DFT results

Sr2AgAuSb2 [P-6m2] was studied in r2SCAN+rVV10, where its hull distance equals 1 meV/atom, its cohesive energy Ec equals 3.68 eV atom⁻¹, its total DOS at the Fermi energy equals 0.014 per eV per atom, its bare electronic specific heat coefficient γ equals 0.18 mJ/(mol K²), its D_calc equals 7.19 g/cm^3 and its energy of formation including the spin-orbit interaction equals -0.936 eV atom⁻¹.

Within DFT-r2SCAN, KClO3 phase II [R3m] is found to have a heat capacity at constant volume (50 K) of 35.5 J/(mol K), a heat capacity at constant volume (100 K) of 61.0 J/(mol K), a heat capacity at constant volume (200 K) of 80.5 J/(mol K), a heat capacity at constant volume (298 K) of 93.0 J/(mol K), a heat capacity at constant volume (600 K) of 112.5 J/(mol K) and a heat capacity at constant volume (1000 K) of 119.5 J/(mol K). As measured, KClO3 (P21/m) has a heat capacity of 100.2 J/(mol K) (298 K).

ScHf3Se8 [C2/m] was studied in r2SCAN+rVV10, where its hull distance equals 55 meV/atom, its cohesive energy Ec equals 5.34 eV atom⁻¹, its total DOS at the Fermi energy equals 0.26 per eV per atom, its bare electronic specific heat coefficient γ equals 7.4 mJ/(mol K²), its D_calc equals 6.60 g/cm^3 and its energy of formation including the spin-orbit interaction equals -1.520 eV atom⁻¹.

Within DFT-r2SCAN, Ru3Ir7 [C2/m] is found to have a hull distance of 5 meV/atom, a cohesive energy Ec of 6.91 eV atom⁻¹, a total DOS at the Fermi energy of 0.83 per eV per atom, a bare electronic specific heat coefficient γ of 19.5 mJ/(mol K²), a D_calc of 19.58 g/cm^3 and an energy of formation including the spin-orbit interaction of -0.047 eV atom⁻¹.

V4GaGe [P4/mmm] was studied in DFT-r2SCAN, where its hull distance equals 54 meV/atom, its cohesive energy Ec equals 4.54 eV atom⁻¹, its total DOS at the Fermi energy equals 0.79 per eV per atom, its bare electronic specific heat coefficient γ equals 11.16 mJ/(mol K²) and its D_calc equals 6.91 g/cm^3.

Al3NTe3 [P63/m] was studied in PET-MAD, harmonic, at constant volume, on a structure that the potential relaxed and DFT didn't, where its harmonic vibrational heat capacity at T = 298 K using a machine-learning force field (MLFF) equals 148.4 J/(mol K).

HfTiFeRu [P4mm] was studied in DFT-r2SCAN, where its hull distance equals 67 meV/atom, its cohesive energy Ec equals 5.98 eV atom⁻¹, its total DOS at the Fermi energy equals 0.28 per eV per atom, its bare electronic specific heat coefficient γ equals 2.60 mJ/(mol K²), its D_calc equals 10.6 g/cm^3 and its energy of formation including the spin-orbit interaction equals -0.485 eV atom⁻¹.

NiPdTe [Pnma] was studied in DFT-r2SCAN, where its hull distance equals 28 meV/atom, its cohesive energy Ec equals 3.91 eV atom⁻¹, its total DOS at the Fermi energy equals 0.48 per eV per atom, its bare electronic specific heat coefficient γ equals 3.42 mJ/(mol K²), its D_calc equals 9.75 g/cm^3 and its energy of formation including the spin-orbit interaction equals -0.226 eV atom⁻¹.

Within DFT-r2SCAN, Sr3FeN3 [Cmcm] is found to have an entropy of lattice vibrations at 50 K of 16.1 J/(mol K), an entropy of lattice vibrations at 100 K of 56.7 J/(mol K), an entropy of lattice vibrations at 200 K of 130.9 J/(mol K), an entropy of lattice vibrations at 298 K of 186.9 J/(mol K), an entropy of lattice vibrations at 600 K of 298.2 J/(mol K) and an entropy of lattice vibrations at 1000 K of 385.0 J/(mol K).

Within DFT-r2SCAN, YCuAuSi2 [I-4m2] is found to have a hull distance of 0.0 meV/atom, a cohesive energy Ec of 4.78 eV atom⁻¹, a total DOS at the Fermi energy of 0.20 per eV per atom, a bare electronic specific heat coefficient γ of 2.30 mJ/(mol K²), a D_calc of 7.94 g/cm^3 and an energy of formation including the spin-orbit interaction of -0.642 eV atom⁻¹.

Within a learned potential, harmonic, at constant volume, without any electrons' part, on a structure that the potential relaxed and DFT didn't, MgTi4N5 [Immm] is found to have a harmonic vibrational heat capacity at T = 298 K using a machine-learning force field (MLFF) of 178 J/(mol K).

Sn2P3O10 [P21/m] was studied in DFT-r2SCAN, where its hull distance equals 103 meV/atom, its cohesive energy Ec equals 5.04 eV atom⁻¹, its total DOS at the Fermi energy equals 0.12 per eV per atom, its bare electronic specific heat coefficient γ equals 4.3 mJ/(mol K²), its D_calc equals 3.80 g/cm^3 and its energy of formation including the spin-orbit interaction equals -2.035 eV atom⁻¹.

Within DFT-r2SCAN, Sr2Ca3Ga4 [P21/c] is found to have a hull distance of 34 meV/atom, a cohesive energy Ec of 2.81 eV atom⁻¹, a total DOS at the Fermi energy of 0.69 per eV per atom, a bare electronic specific heat coefficient γ of 14.58 mJ/(mol K²) and a D_calc of 3.51 g/cm^3.

Within r2SCAN+rVV10, amorphous C83Si10N7 at 3.096 g/cm³ (remark: a learned potential made the glass; the glass is under strong stress) is found to have a phonon entropy Sph (T = 300 K) of 0.649 k_B per atom and a ZPE of 156 meV/atom.

orthorhombic NiSi [Pnma] ((001) biaxial strain, ε = +1.5%) was studied in PBEsol+DMFT, where its γel equals 1.256 mJ/(mol K²). In experiments on unstrained NiSi (Pnma), the Sommerfeld coefficient is 1.73 mJ/(mol K²).

Within r2SCAN+rVV10, amorphous Si80Mg20 oxynitride with 80% N (remark: a learned potential made the glass) is found to have a phonon entropy Sph (T = 300 K) of 1.37 k_B per atom and a ZPE of 105 meV/atom.

Ag6TcBr12 [R-3] was studied in r2SCAN+rVV10, where its hull distance equals 26 meV/atom, its cohesive energy Ec equals 2.70 eV atom⁻¹, its total DOS at the Fermi energy equals 0.40 per eV per atom, its bare electronic specific heat coefficient γ equals 17.9 mJ/(mol K²) and its D_calc equals 5.60 g/cm^3.

HfVO4 [C2/m] was studied in r2SCAN+U, where its heat capacity at constant volume (50 K) equals 15.6 J/(mol K), its heat capacity at constant volume (100 K) equals 45.0 J/(mol K), its heat capacity at constant volume (200 K) equals 87.6 J/(mol K), its heat capacity at constant volume (298 K) equals 111.6 J/(mol K), its heat capacity at constant volume (600 K) equals 137.4 J/(mol K) and its heat capacity at constant volume (1000 K) equals 144.6 J/(mol K).

Within PBEsol+DMFT, CaPd2AsP3 [Imm2] is found to have a γel of 1.113 mJ/(mol K²).

Within DFT-r2SCAN, Hf3NiCu2 [Cmmm] is found to have a hull distance of 98 meV/atom, a cohesive energy Ec of 5.44 eV atom⁻¹, a total DOS at the Fermi energy of 1.01 per eV per atom, a bare electronic specific heat coefficient γ of 14.28 mJ/(mol K²), a D_calc of 12.19 g/cm^3 and an energy of formation including the spin-orbit interaction of -0.191 eV atom⁻¹.

Y3AlN [Pm-3m] was studied in DFT-PBEsol, where its αV/3 (300 K) equals 7.808 ppm/°C, its average Grüneisen parameter at room temperature equals 1.246, its heat capacity Cp at room temperature equals 114.75 J/(mol K) and its entropy at 298.15 K equals 147.20 J/(mol K).

Ba2AuIn2 [Amm2] was studied in DFT-r2SCAN, where its hull distance equals 107 meV/atom, its cohesive energy Ec equals 3.06 eV atom⁻¹, its total DOS at the Fermi energy equals 0.58 per eV per atom, its bare electronic specific heat coefficient γ equals 6.90 mJ/(mol K²), its D_calc equals 6.91 g/cm^3 and its energy of formation including the spin-orbit interaction equals -0.604 eV atom⁻¹.

Within DFT-r2SCAN, Mg3V2O8 [Cmce] is found to have an entropy of lattice vibrations at 50 K of 5 J/(mol K), an entropy of lattice vibrations at 100 K of 34 J/(mol K), an entropy of lattice vibrations at 200 K of 120 J/(mol K), an entropy of lattice vibrations at 298 K of 202 J/(mol K), an entropy of lattice vibrations at 600 K of 387 J/(mol K) and an entropy of lattice vibrations at 1000 K of 542 J/(mol K).

Within PBEsol+DMFT, CoRh2Pt [I-4m2] is found to have a γel of 37.740 mJ/(mol K²).

La6Fe2Zn [Immm] was studied in DFT-r2SCAN, where its hull distance equals 102 meV/atom, its cohesive energy Ec equals 3.80 eV atom⁻¹, its total DOS at the Fermi energy equals 0.82 per eV per atom, its bare electronic specific heat coefficient γ equals 17.37 mJ/(mol K²) and its D_calc equals 6.36 g/cm^3.

PdPt2AsTe [P21/m] (on the lattice of PdNi2AsTe) was studied in PBEsol+DMFT, where its γel equals 6.405 mJ/(mol K²).

Ru3Rh [P-6m2] was studied in DFT-r2SCAN, where its hull distance equals 2 meV/atom, its cohesive energy Ec equals 6.09 eV atom⁻¹, its total DOS at the Fermi energy equals 0.79 per eV per atom, its bare electronic specific heat coefficient γ equals 7.48 mJ/(mol K²) and its D_calc equals 12.44 g/cm^3.

YSc6Zr3 [P21/m] was studied in DFT-r2SCAN, where its hull distance equals 113 meV/atom, its cohesive energy Ec equals 4.43 eV atom⁻¹, its total DOS at the Fermi energy equals 1.22 per eV per atom, its bare electronic specific heat coefficient γ equals 28.7 mJ/(mol K²) and its D_calc equals 4.15 g/cm^3.

Within DFT-r2SCAN, orthorhombic NiGe [Pnma] is found to have a 300 K volume of 13.46 Å3/atom, a theoretical density at a temperature of 300 K of 8.10 g/cm^3, a static-lattice bulk modulus of 146 GPa, a bulk modulus K at T = 0 K of 143 GPa, a bulk modulus K at room temperature of 138 GPa and a Cp at room temperature of 47.8 J/(mol K). As measured, it has a volume of 13.40 Å³/atom (diffraction).

NiPt [R-3m] was studied in PBEsol+DMFT, where its γel equals 24.12 mJ/(mol K²). In experiments on Pt0.5Ni0.5 (alloy, disordered fcc, Fm-3m), the Sommerfeld coefficient is 12.81 mJ/(mol K²) (polycrystal, disordered, low-temperature specific heat).

BaMgRh [P4/nmm] was studied in DFT-r2SCAN, where its hull distance equals 54 meV/atom, its cohesive energy Ec equals 3.36 eV atom⁻¹, its total DOS at the Fermi energy equals 0.54 per eV per atom, its bare electronic specific heat coefficient γ equals 3.81 mJ/(mol K²) and its D_calc equals 5.58 g/cm^3.

AgInSbSe4 [Imma] was studied in r2SCAN+rVV10, where its entropy of lattice vibrations at 50 K equals 55.3 J/(mol K), its entropy of lattice vibrations at 100 K equals 131.6 J/(mol K), its entropy of lattice vibrations at 200 K equals 235.9 J/(mol K), its entropy of lattice vibrations at 298 K equals 302.4 J/(mol K), its entropy of lattice vibrations at 600 K equals 422.8 J/(mol K) and its entropy of lattice vibrations at 1000 K equals 511.0 J/(mol K).